formula, source, unit cell volume [Å³]
"EuCrO3 (Pnma, Z = 4, powder, X-ray diffraction)", experimental, 224.5
"CaFe4As3 (orthorhombic, SDW state, Pnma, Z = 4, 15 K, diffraction)", experimental, 511.3
"ScFeO3 (R3c, hexagonal axes, Z = 6, powder)", experimental, 325.9
"Zr6Br12 (Zr6I12 type, R-3, hexagonal axes, Z = 3, X-ray powder diffraction)", experimental, 1483
"BaFe2(PO4)2 (R-3, hexagonal axes, 39 atoms per cell, 293 K)", experimental, 480.6
"ZrSe2 (1T, P-3m1, 3 atoms per cell)", experimental, 75.82
"PbO2 (plattnerite, P42/mnm, 6 atoms per cell)", experimental, 81.87
"H4C6OF2 (P212121, 52 atoms per cell, 200 K, diffraction)", experimental, 547.4
"HfB2 (ZrB2 type, hexagonal, P6/mmm, 3 atoms per cell, X-ray diffraction)", experimental, 29.65
"ZrGeO4 (scheelite, I41/a, Z = 4)", experimental, 250.8
"Co6Ho7Sn23 (P-3m1, 36 atoms per cell)", experimental, 790.4
"Bi6Te10Pb (R-3m, hexagonal axes, 51 atoms per cell, diffraction)", experimental, 1721
"NdReMoO8 (P21/c, 44 atoms per cell, diffraction)", experimental, 740
"IrF3 (R-3c, hexagonal axes, 24 atoms per cell, diffraction)", experimental, 291.1
"C5H6O2N2 (Ibam, 120 atoms per cell, 123 K, diffraction)", experimental, 1081
"Rb2H2SeCl4O2 (Cmc21, 44 atoms per cell, 296 K, diffraction)", experimental, 958.9
"CuBi2O4 (P4/ncc, Z = 4, 75 K, diffraction)", experimental, 418.9
"DyCu2Si2 (ThCr2Si2 type, I4/mmm, Z = 2, powder, 300 K, X-ray diffraction)", experimental, 156.6
"C12H28N2O4Pd (P-1, 47 atoms per cell, 293 K, diffraction)", experimental, 442.4
"Ce2B2Ir5 (R-3m, hexagonal axes, 54 atoms per cell, diffraction)", experimental, 818.8
"C3H4O2N6 (P21/c, Z = 4, 295 K, diffraction)", experimental, 613.6
"ScTc2 (MgZn2 type (C14), P63/mmc, 12 atoms per cell)", experimental, 202.5
"CsEr2Ag3Te5 (Cmcm, 44 atoms per cell, 293 K, diffraction)", experimental, 1353
"Nd2NiO4 (Cmce, 28 atoms per cell, diffraction)", experimental, 365.1
"K8NbAs5Pb (C2/c, Z = 8, 293 K, diffraction)", experimental, 3951
"CsHgAsSe3 (P21/c, 24 atoms per cell, 296 K, diffraction)", experimental, 763.9
"Cd2SeO3F2 (Pnma, Z = 4, 153 K, diffraction)", experimental, 472.4
"La2NiO4 (I4/mmm, Z = 2, diffraction)", experimental, 189.3
"RbNa5Be8O11 (P-1, Z = 2, diffraction)", experimental, 544.7
"TiO (fcc, Fm-3m, Z = 4, 1773 K)", experimental, 77.44
"Ho (P63/mmc, 2 atoms per cell)", experimental, 62.21
"Ba16Nb5N19 (P-1, 80 atoms per cell, diffraction)", experimental, 1676